Computed values

We ran r²SCAN on YPtAl4 (Cmcm) and found that its volume is 18.3 Å³/atom.
We ran r2SCAN+U on SrCaNp2O8 (C2/m) and found that its volume is 13.3 Å³/atom.
When inverse perovskite Sc3AlN is calculated with HSE, the volume is 17.0 Å³/atom.
Experimentally, TiLaO3 (Pm-3m) has a volume of 12.05 Å³/atom (diffraction). We ran r²SCAN on cubic TiLaO3 (Pm-3m) and found that its volume is 12.2 Å³/atom.
When Lu2Cr3O12 (Fddd) is calculated with r2SCANh, the volume is 13.3 Å³/atom.
When EuF3 (Pnma) is measured, the volume is 12.74 Å³/atom (diffraction). We ran optB86b-vdW on EuF3 (Pnma) and found that its volume is 12.8 Å³/atom.
When Co2Pd (Pnma) is calculated with r²SCAN, the volume is 12.4 Å³/atom.
We ran PBEsol+D3 on PbGe4C (I-4m2) (at 3 GPa) and found that its volume is 20.2 Å³/atom.
In experiments on C10H8O3 (P-1), the volume is 9.36 Å³/atom (100 K, diffraction). When C10H8O3 (P-1) is calculated with r2SCAN+rVV10, the volume is 8.9 Å³/atom.
As measured, HgS (P3221) at ambient pressure has a volume of 23.55 Å³/atom (diffraction). When cinnabar (HgS) (P3_221) (at 1.5 GPa) is calculated with PET-OMAD-S+D3(BJ) (machine-learned potential), the volume is 20.8 Å³/atom.
When Hf3N2 (R3m) is calculated with r²SCAN, the volume is 13.9 Å³/atom.
When SrCu3 (Pmmn) is calculated with r²SCAN, the volume is 19.6 Å³/atom.
When HgTeSe2 (C2/m) is calculated with r2SCAN+D3(BJ), the volume is 27.5 Å³/atom.
We ran HSEsol on NdZnSbO (P4/nmm) and found that its volume is 20.2 Å³/atom.
We ran r²SCAN on Ni3Ga2Ge (P-6m2) and found that its volume is 13.8 Å³/atom.
We ran GGA-PBEsol on TiPt4Al (Cmmm) and found that its volume is 14.8 Å³/atom.
When Li2BiSbSe4 (C2) is calculated with r2SCAN+rVV10, the volume is 23.9 Å³/atom.
In the lab, Mg3La (Fm-3m) shows a volume of 26.29 Å³/atom (diffraction). We ran r²SCAN on Mg3La (P6_3/mmc) and found that its volume is 27.5 Å³/atom.
We ran GGA-PBEsol on Sb3S2 (R-3m) and found that its volume is 24.9 Å³/atom.
We ran r2SCAN+rVV10 on PbGeS2 (P21/m) and found that its volume is 23.8 Å³/atom.
When Cu2CoF8 (P-1) is calculated with r2SCAN+U+rVV10, the volume is 11.7 Å³/atom.
When SiPBr (Pmn21) is calculated with r2SCAN+rVV10, the volume is 24.2 Å³/atom.
We ran r²SCAN on CeGeOSe2 (P21/m) and found that its volume is 20.6 Å³/atom.
When KLi2SbSe4 (I-42m) is calculated with r²SCAN, the volume is 27.6 Å³/atom.
When BaB2SnO6 (R-3) ((0001) biaxial strain, ε = -0.5%) is calculated with r²SCAN, the volume is 12.9 Å³/atom.
When Ag2Zn3Al2 (C2/m) is calculated with r²SCAN, the volume is 15.9 Å³/atom.
When FeNiRh (Imm2) is calculated with r²SCAN, the volume is 12.5 Å³/atom.
When Ca6Al2Sn (Immm) is calculated with r²SCAN, the volume is 32.0 Å³/atom.
We ran HSE03 on WPt3 (Pm-3m) and found that its volume is 15.2 Å³/atom.
When TcAg2Zn (P4/nmm) (no spin) is calculated with r²SCAN, the volume is 15.7 Å³/atom.
When Cd4S2SeTe (I-4) is calculated with optB88-vdW, the volume is 29.0 Å³/atom.
When NiGaSi (F-43m) is calculated with r²SCAN, the volume is 13.8 Å³/atom.